Q: What does PBEsol give for rock-salt KBr?
A: The mean linear thermal expansion coefficient at 300 K is 40.22 10⁻⁶/K, the mean Grüneisen parameter at 300 K is 1.618, the heat capacity at constant pressure at 300 K is 51.92 J/(mol K) and the entropy at 298.15 K is 96.40 J/(mol K).
Measurements on it find a linear thermal expansion coefficient of 39 10⁻⁶/K (rocksalt, 293 K), a Grüneisen parameter of 1.43 (adiabatic decompression), a heat capacity of 52.3 J/(mol K) (300 K) and a standard entropy of 95.9 J/(mol K) (298 K).

Q: What does PBEsol give for MoW2 (space group I4/mmm, No. 139)?
A: The entropy at 298.15 K is 94.05 J/(mol K).

Task: estimate the PBEsol result for AlB2-type VB2 (space group P6/mmm) (at 5 GPa).
Answer: lowest optical phonon at the zone centre (negative if imaginary) 499.2 cm⁻¹, mean linear thermal expansion coefficient at 300 K 4.954 10⁻⁶/K, thermal expansion coefficient across the c axis at 300 K 3.131 10⁻⁶/K, thermal expansion coefficient along the c axis at 300 K 8.599 10⁻⁶/K, mean Grüneisen parameter at 300 K 1.439 and heat capacity at constant pressure at 300 K 44.73 J/(mol K)
As measured, VB2 (P6/mmm) at ambient pressure has a linear thermal expansion coefficient of 7.6 10⁻⁶/K (300 to 1300 K), a linear thermal expansion coefficient of 4.7 10⁻⁶/K (in the basal plane, 300 K, high-temperature X-ray powder diffraction) and a linear thermal expansion coefficient of 7.6 10⁻⁶/K. As measured, VB2 (hexagonal, P6/mmm) at ambient pressure has a heat capacity of 48.6 J/(mol K).

Q: What does PBEsol, quasi-harmonic to first order, at constant pressure, with the electrons' part, if any give for Y3Ru (space group Pnma, No. 62)?
A: The heat capacity at constant pressure at 300 K by PBEsol is 100.4 J/(mol K).